According to lab measurements, MgIn2Se4 (R3m, hexagonal axes, Z = 3) has a conventional cell volume of 558.4 Å³.
According to lab measurements, MgSiO3 (Pbca, Z = 16, diffraction) has a conventional cell volume of 833.4 Å³.
According to lab measurements, SmMnO3 (Pnma, Z = 4, 296 K, diffraction) has a conventional cell volume of 233.3 Å³.
In the laboratory, Ce2Ni2In (P4/mbm, 10 atoms per cell, polycrystal, X-ray powder diffraction) shows a conventional cell volume of 211.1 Å³.
According to lab measurements, RbAl3P6O20 (C2221, 120 atoms per cell, diffraction) has a conventional cell volume of 1517 Å³.
According to lab measurements, K2HfBr6 (K2PtCl6 type, Fm-3m, Z = 4) has a conventional cell volume of 1184 Å³.
According to lab measurements, MgYb2Se4 (Fd-3m, Z = 8, powder, experimental value quoted from ICSD) has a conventional cell volume of 1499 Å³.
In the laboratory, UTl2Te2O8 (P21/c, Z = 4, 193 K, diffraction) shows a conventional cell volume of 939.5 Å³.
According to lab measurements, CuCrO2 (R-3m, hexagonal axes, Z = 3, powder) has a conventional cell volume of 130.6 Å³.
According to lab measurements, Ca4SmB3O10 (Cm, 36 atoms per cell, diffraction) has a conventional cell volume of 457.2 Å³.
According to lab measurements, Nd2Ir2O7 (Fd-3m, 88 atoms per cell, 295 K, powder XRD) has a conventional cell volume of 1117 Å³.
According to lab measurements, PtTl (CoSn type, P6/mmm, Z = 3) has a conventional cell volume of 127 Å³.